Calculated properties

CuPt-ordered GaInAs2 | r²SCAN0 | theoretical E_g: 1.05 eV [observed: Ga0.5In0.5As (alloy, F-43m): band gap 0.81 eV]
orthorhombic Ce4AuN4Br3 (No. 38) | r²SCAN | theoretical E_g: 1.30 eV
rutile germanium oxide (No. 136), (001) in-plane biaxial strain of +1% | PET-OMAD-S (machine-learned potential) | mean atomic volume: 9.5 A^3/atom [observed: unstrained GeO2 (P42/mnm): volume 9.26 Å³/atom (diffraction)]
KNa2BAs2 (I4/mmm) | HSE | theoretical E_g: 2.11 eV
hexagonal NbSe2 (niobium(IV) selenide) (No. 194), 2D sheet, 5L | PBE+D3(BJ) | cleavage energy: 0.58 J/m^2
monoclinic Sr3Ca3C6S2 (No. 4) | BEEF-vdW | magnetic moment per atom: 0.00 μB/atom
tetragonal LiThGeAs (No. 129) | r²SCAN | theoretical E_g: 0.00 eV
orthorhombic BeMoO4 (beryllium molybdate) (No. 20) | r²SCAN+U | theoretical minimum direct band gap: 4.45 eV
smirnite (Bi2O2(TeO3)) | G0W0@r²SCAN (with r²SCAN's spin-orbit coupling added) | theoretical spin-orbit-corrected G0W0 minimum direct gap: 3.53 eV | theoretical ΔE_g (direct minus fundamental, SOC-corrected G0W0): 0.00 eV
Al3PN2 (I-4m2) | PET-OMat-S (machine-learned potential) | bulk modulus B: 140 GPa
tetragonal CdHgS2 (No. 115) | PET-OMAD-S (machine-learned potential) | mean atomic volume: 25.0 A^3/atom
cubic Cs2NiCdH6 (No. 225) | r²SCAN+rVV10 | theoretical E_g: 1.79 eV
tetragonal TiTaNb2 (No. 99) | GGA-PBEsol (remark: without LO-TO splitting) | highest optical phonon frequency at Γ: 232 cm-1
CF(CH3)2(CN) | Quantum ESPRESSO (B86bPBE-XDM) | lattice binding energy: 54.8 kJ/mol | V_m: 73.1 cm³/mol
AgCuS (Cmcm) | GGA-PBEsol | ΔH_f: -0.11 eV atom⁻¹
KLaSe2 (R-3m) | r²SCAN+rVV10 | ρ_calc: 4.38 g/cc | formation energy with respect to competing phases: -104 meV per atom | cohesive energy per atom: 4.74 eV atom⁻¹
rhombohedral MoCl3 (molybdenum(III) chloride) (No. 155) | r²SCAN+U+rVV10 | ρ_calc: 3.54 g/cc | formation energy with respect to competing phases: 44 meV per atom [observed: MoCl3 (α, C2/m): density 3.74 g/cm³]
BP (Fmm2), sheet, 2 layers | rev-vdW-DF2 | cleavage energy: 0.35 J/m^2
tetragonal LaAlGe (lanthanum aluminum germanide) (No. 109), (001) biaxial strain, ε_∥ = +3.6%, ε_⊥ = 0 | revPBE | near-Fermi-level density of states (DOS, window half-width ≈ 0.2 eV): 0.327 states/eV per atom | strain energy: 23.73 meV per atom | mean in-plane stress σ_∥ (positive = tensile): 3.842 GPa
ilmenite-type magnesium metagermanate | HSE | magnetic moment per atom: 0.00 μB/atom
tetragonal CdCr5S8 (No. 119) | r²SCAN | mean atomic volume: 18.8 A^3/atom
tetragonal LaOsSi3 (No. 107) | r²SCAN | ΔH_f: -0.67 eV atom⁻¹
rhombohedral Al3GaO6 (No. 146) | GGA-PBE | theoretical minimum direct band gap: 4.997 eV [observed: Al3GaO6 (alloy, R-3c): band gap 7.88 eV (film, XPS energy-loss onset)]
chalcopyrite MgSnP2 | HSE | theoretical E_g: 2.14 eV